Computed values

Within DFT (r2SCAN), Sc3SbO7 (No. 148) is found to have a total magnetic moment per atom of 0.00 μ_B/atom.
Experimentally, unstrained TiAl (phase not stated) has a band gap of 0 eV (metallic, no gap). Within DFT (LDA), gamma-TiAl (P4/mmm) (+2% uniaxial strain along [110]) is found to have a computed band gap of 0.00 eV.
Fe2OCl2 (No. 70) was studied in PBE+U, where its maximum local magnetic moment equals 3.32 Bohr magnetons, its magnetization equals 0.00 T and its energy of the lowest non-ferromagnetic order relative to the ferromagnetic state equals -57 meV per magnetic atom.
When LiGdCl4 (I41/a) is measured, the volume is 22.91 Å³/atom (diffraction). Within DFT-PBE, LiGdCl4 (I41/a) is found to have a cell volume per atom of 23.5 A^3/atom.
Within DFT-PBEsol, K3Na5S4 (No. 215) is found to have a cell volume per atom of 26.9 A^3/atom.
Within DFT-PBEsol, Sc4Se3S (No. 221) is found to have a bulk modulus of 96 GPa.
CeNiN (No. 131) was studied in DFT (r2SCAN), where its cell volume per atom equals 15.5 A^3/atom.
Within DFT (r2SCAN), CsBeP (No. 12) is found to have a cell volume per atom of 27.3 A^3/atom.